With r2SCAN + spin-orbit coupling, we obtain for holes in HfZrO4 in P21 a highest power factor over relaxation time (300 K) of 14 ×10¹⁰ W/(m K² s), a highest power factor over relaxation time (600 K) of 34 ×10¹⁰ W/(m K² s) and a highest power factor over relaxation time (900 K) of 45 ×10¹⁰ W/(m K² s).
Calculations on Y2Ni3AgGe4 in P-4m2, No. 115 with r2SCAN yield an interband ε2 (3 eV) of 11 and an interband ε2 (5 eV) of 9.2.
Calculations on Ba2Pt6SnSb in C2/m, No. 12 with r2SCAN yield a resistivity times mean free path along worst axis of 45.9 ×10⁻¹⁶ Ω m².
Calculations on Nd2SiO4Se in Pbcm (at 300 K) with r2SCAN yield a frequency below which heat is carried in 100 nm grains (50%) of 72 cm-1 and a frequency below which heat is carried in 100 nm grains (90%) of 315 cm-1.
Calculations on Ta3TiC4 in Pmmm, No. 47 with r2SCAN+SOC yield a formation energy of -0.86 eV/atom.
Calculations on V(110)/Ca-terminated CaZrO3(010) with r2SCAN+rVV10 yield a spacing of 1.29 Å.
Calculations on Sr3Pt2Bi3 in Cmcm, No. 63 with r2SCAN+rVV10 yield an electrons per atom (filled shells, Pt 5d) of 9.3, a band centre from the Fermi level (filled shells, Pt 5d) of -2.89 eV, an electrons per atom (filled shells, Bi 6s) of 1.8, a band centre from the Fermi level (filled shells, Bi 6s) of -11.17 eV, an electrons per atom (filled shells, Bi 6p) of 4.0 and a band centre from the Fermi level (filled shells, Bi 6p) of -2.74 eV.
With r2SCAN+U and HSE06, we obtain for Fe2ScSnO6 in P1, No. 1 a highest polar longitudinal frequency of 701 cm-1.
Calculations on TaW2MoP4 in Pmm2, No. 25 with rev-vdW-DF2 yield a density of states within about 0.2 eV of the Fermi level of 0.449 states/eV per atom.
Calculations on a random alloy of Pb0.489Ca0.511Se in Fm-3m with r2SCAN+rVV10 yield a volume of 27.5 Å³/atom.
Calculations on URuH5 in Immm, No. 71 with r2SCAN yield a magnetic moment of 0.00 μB/atom.
Calculations on Sr2RuTaO6 in P4/mmm, No. 123 with r2SCAN yield a density of 7.22 g/cm³, an energy above competing phases of 49 meV/atom, a cohesive energy of 6.21 eV/atom and a states at Fermi level of 0.18 per eV per atom.
With r2SCAN+rVV10, we obtain for RbPbI2F in P4/mmm, No. 123 an electron mass (in the ab plane) of 0.16 m_e and an electron mass (along c) of 3.0 m_e.
With r2SCAN, we obtain for KYb2F7 in Cmmm, No. 65 a cohesive energy of 5.01 eV/atom, a density of 5.29 g/cm³ and a formation energy with spin-orbit coupling of -3.934 eV/atom.
With r2SCAN, we obtain for SrPd6Al12 in R-3m a plasma frequency of 2.09 eV, a rms Fermi velocity of 3.95 ×10⁵ m/s, a resistivity times mean free path of 49.6 ×10⁻¹⁶ Ω m², a lowest plasma frequency of 1.96 eV, a highest plasma frequency of 2.32 eV and a resistivity times mean free path along best axis of 38.8 ×10⁻¹⁶ Ω m².
With r2SCAN, we obtain for HfMnRh2 in P4/mmm a colour CIELAB (L*) of 78, a colour CIELAB (a*) of 1, a colour CIELAB (b*) of 3 and a colour CIELAB (C*) of 3.
With r2SCAN+rVV10, we obtain for Ba3Sr2CaTe6 in C2/m, No. 12 (at a temperature of 600 K) a median free path (heat carriers) of 15 nm, a median speed (heat carriers) of 1.6 km/s and a median lifetime (heat carriers) of 8.3 ps.
Calculations on a neutral Ga interstitial in In3GaAs4 in Pmm2 (32-atom cell) with HSE06 yield a calculated widest gap near the Fermi level of 0.234 eV and a calculated gap between filled and empty levels of 0.000 eV. As measured, undoped In0.75Ga0.25As (alloy, F-43m) has a band gap of 0.57 eV (12 K, band-to-band photoluminescence peak).
With r2SCAN, we obtain for CaMg8Zn4 in I4/mmm, No. 139 a plasma frequency of 5.25 eV, a rms Fermi velocity of 8.08 ×10⁵ m/s, a resistivity times mean free path of 15.4 ×10⁻¹⁶ Ω m², a lowest plasma frequency of 4.87 eV, a highest plasma frequency of 5.95 eV and a resistivity times mean free path along best axis of 13.0 ×10⁻¹⁶ Ω m².
With r2SCAN, we obtain for VGa3 in I4/mmm, No. 139 a plasma frequency of 1.35 eV, a rms Fermi velocity of 2.23 ×10⁵ m/s, a resistivity times mean free path of 69.6 ×10⁻¹⁶ Ω m², a lowest plasma frequency of 1.27 eV, a highest plasma frequency of 1.52 eV and a resistivity times mean free path along best axis of 54.6 ×10⁻¹⁶ Ω m².
With r2SCAN+rVV10, we obtain for Y6AlTe5 in C2/m, No. 12 an interband ε2 (3 eV) of 4.8 and an interband ε2 (5 eV) of 7.9.
With HSE06, we obtain for CdBeSSe in P3m1, No. 156 a calculated smallest direct gap of 2.741 eV.
Calculations on Hf2ZrIn3 in Cmmm with r2SCAN yield a quadrupole coupling size (Zr) of 23.7 MHz and a highest NQR line (Zr) of 7.10 MHz.
With PBEsol + spin-orbit coupling, we obtain for Li5Tl2 in R-3m, No. 166 a root mean square Fermi speed of 0.74 ×10⁶ m/s, a coupling weighted logarithmic mean phonon energy of 9.7 meV, a coupling weighted root mean square phonon energy of 20 meV, a lambda times mean square phonon energy of 220 meV², a phonon energy below which half of lambda lies of 5.9 meV and a highest phonon energy of 46 meV.
Calculations on ZnNiF4 in P-1, No. 2 (at a temperature of 300 K) with r2SCAN+U yield a frequency below which heat is carried (50%) of 60 cm-1 and a frequency below which heat is carried (90%) of 211 cm-1.
With r2SCAN+rVV10 with HSE06 band edges, we obtain for a vanadium dopant on a lead site in α-lead(II) oxide (remark: further charges may be stable) a transition level above valence band (+2/+1) of 0.82 eV, a transition level below conduction band (+2/+1) of 1.07 eV and a transition level above valence band (+1/0) of 1.75 eV.
With PBEsol, we obtain for a neutral Mg vacancy (site 1 of 2) in Mg4CdZnO6 in C2/m (24-atom cell) a net spin moment of the cell of 2 μB and a largest spin moment on one atom of 0.337 μB.
Calculations on the Cl(O) defect in alpha-gallium oxide (at the defect's most favorable μ limit) with r2SCAN with HSE06 band edges (remark: further charges may be stable) yield a formation energy with Fermi level at valence band top (charge 0) of 4.03 eV.
Calculations on aluminum antimonide (shear strain of +2.25% between the [110] and [001] directions) with LDA yield a lowest optical phonon at the zone centre (negative if imaginary) of 314.0 cm⁻¹.
Calculations on In2SnMoO8 in Cmmm, No. 65 with r2SCAN shifted to the HSE06 gap yield a refractive index at 589 nm (along a) of 2.41, a refractive index at 589 nm (along b) of 2.23 and a refractive index at 589 nm (along c) of 2.52.
With r2SCAN+U, we obtain for RbK2MoO4 in Fmm2, No. 42 an energy above hull of 13 meV/atom and a density of 3.45 g/cm³.
With r2SCAN+rVV10 with HSE06 band edges, we obtain for TeO2(101) (P4_12_12) covered by YPtSb(100) (F-43m) a valence offset (film less substrate) of 2.97 eV and a conduction offset (film less substrate) of -0.51 eV.